First-principles data

formula & space group & system & theory & remark & result & lab value \\
\hline
boron oxide-II & - & - & r2SCAN meta-GGA & - & F_vib(50 K) 135 meV/atom; F_vib(100 K) 135 meV/atom; F_vib(200 K) 133 meV/atom; F_vib(298 K) 128 meV/atom; F_vib(600 K) 90 meV/atom; F_vib(1000 K) -6 meV/atom & - \\
Ag₅SiTe₆ & C2/m, No. 12 & - & r2SCAN+rVV10 & - & occupied Te 5p band center relative to the Fermi level -3.03 eV & - \\
Pd7B3 & P63mc & - & r2SCAN meta-GGA & - & r2SCAN electron-phonon resistivity at 300 K in the lowest-resistivity direction, including any SOC correction 21.41 micro-ohm cm & - \\
ScTi6Sn4 & R-3m & - & r2SCAN meta-GGA & - & D(EF) 0.70 per eV per atom & - \\
ordered Be₃As₀.₅P₁.₅ & P3̄m1, No. 164 & (112̄2) facet & r2SCAN meta-GGA & - & surface energy γ 0.5 J m⁻² & - \\
CsCl-type MnHg & Pm-3m & - & r2SCAN meta-GGA & - & interband contribution to ε2 at 0.5 eV 22; interband contribution to ε2 at 0.75 eV 32; interband contribution to ε2 at 1 eV 60; interband contribution to ε2 at 1.25 eV 21; interband contribution to ε2 at 1.5 eV 13; interband contribution to ε2 at 2 eV 8.8 & - \\
La₂Pd & Pnma, No. 62 & - & PET-OMat-S (machine-learned potential) & - & bulk elastic modulus 41 GPa & - \\
magnesium zirconate (MgZrO₃) & R3̄, No. 148 & - & r2SCAN, of the electrons alone, at long wavelengths & - & birefringence δ 0.157; index of refraction 1.965 & - \\
MgSnSi₂O₆ & C2/c, No. 15 & (0 0 1) facet, film 5.1 angstroms in thickness & HISS & - & calculated Eg (direct) 5.922 eV & - \\
AlGeO₃ & P3̄1m, No. 162 & C on the O site, in the growth environment that most promotes this defect & r2SCAN with HSE06 band edges & - & defect formation energy of the +4 charge state for EF at the valence band edge 2.75 eV; defect formation energy of the +3 charge state for EF at the valence band edge 3.06 eV; defect formation energy of the +2 charge state for EF at the valence band edge 2.80 eV; defect formation energy of the +1 charge state for EF at the valence band edge 4.00 eV; defect formation energy of the 0 charge state for EF at the valence band edge 5.47 eV; defect formation energy of the -1 charge state for EF at the valence band edge 8.61 eV & - \\
Ru₆Al₅Si & Cmmm, No. 65 & - & HSE06 hybrid DFT & - & calculated bandgap energy 0.0 eV & - \\
Sc₄BiSb₂Se & P2/m, No. 10 & - & r2SCAN meta-GGA & metallic, and in good metals electrons carry most of the heat & K/G 1.64; compressional wave velocity 4.64 km s⁻¹; sound velocity vT (shear mode) 2.69 km s⁻¹; mean sound speed 2.98 km s⁻¹; Debye characteristic temperature 305 K; minimum lattice thermal conductivity κ_min 0.66 W m-1 K-1 & - \\
TlAg2PdF8 & Cmmm & - & r2SCAN meta-GGA & - & electron effective mass for density of states calculations 2.5 m0; effective conduction band density of states (300 K) 9.6e+19 cm⁻³; CB1–CB2 separation within the CBM spin channel 0.35 eV; effective mass of a hole (m*h) 3.2 m0; valence-band density-of-states effective mass 6.8 m0; valence-band effective DOS at 300 K 4.5e+20 cm⁻³ & - \\
ZrSeTe & P6₃mc, No. 186 & free-standing 2D crystal, 3 layers thick & rVV10 & - & cleaving energy 0.4 J m⁻² & - \\
Ti₂Rh₅Ir & Amm2, No. 38 & - & r2SCAN meta-GGA & - & ΔEf -0.7 eV per atom & - \\
BaMgTe₂O₇ & Ama2, No. 40 & N on the O site, 4b lattice site, (x, y, z) = (0.25, 0.49, 0.96), growth limit where this defect forms most easily & r2SCAN with HSE06 band edges & - & defect formation energy at mid-gap 4.05 eV & - \\
CaLaIrGa & Amm2, No. 38 & - & r2SCAN meta-GGA & - & interband contribution to ε2 at 3 eV 11; interband contribution to ε2 at 5 eV 4.6 & - \\
BeSnAsP & I212121 & As vacancy, in the growth that favours it most & r2SCAN with HSE06 band edges & - & defect formation energy of the +1 charge state for EF at the valence band edge 0.95 eV; defect formation energy of the 0 charge state for EF at the valence band edge 1.42 eV; defect formation energy of the -1 charge state for EF at the valence band edge 2.29 eV & - \\
Heusler ScPt₂Al & - & - & r2SCAN meta-GGA & - & Sc 3d projected DOS at the Fermi level (states/eV per Sc atom) 0.42; Pt 5d projected DOS at the Fermi level (states/eV per Pt atom) 0.31; Al 3p projected DOS at the Fermi level (states/eV per Al atom) 0.32 & - \\
Ti3Pd2In2 & R-3m & - & r2SCAN meta-GGA & - & magnetic polarization J 0.39 T; spin polarization at EF 46 % & - \\
Mg₆Sn₂Ge & P3̄m1, No. 164 & - & r2SCAN meta-GGA & - & energy separation ΔE to the next valence band 0.00 eV & - \\
LiAsSe₂ & Cc, No. 9 & Mg on the Li site, in the growth environment that most promotes this defect & r2SCAN with HSE06 band edges & - & defect formation energy of the +1 charge state for EF at the valence band edge -0.63 eV; defect formation energy of the 0 charge state for EF at the valence band edge 0.63 eV & - \\
Ba₂FeSbS₅ & Pnma, No. 62 & - & HSE06 hybrid DFT & - & calculated minimum direct band gap 2.30 eV; calculated Eg^SOC 2.25 eV & band gap 0.95 eV (orthorhombic Pnma, powder, UV-vis-NIR absorption) \\
Y₂Cu₇Al & P4̄m2, No. 115 & - & r2SCAN meta-GGA & - & interband contribution to ε2 at 3 eV 7.5; interband contribution to ε2 at 5 eV 6.3 & - \\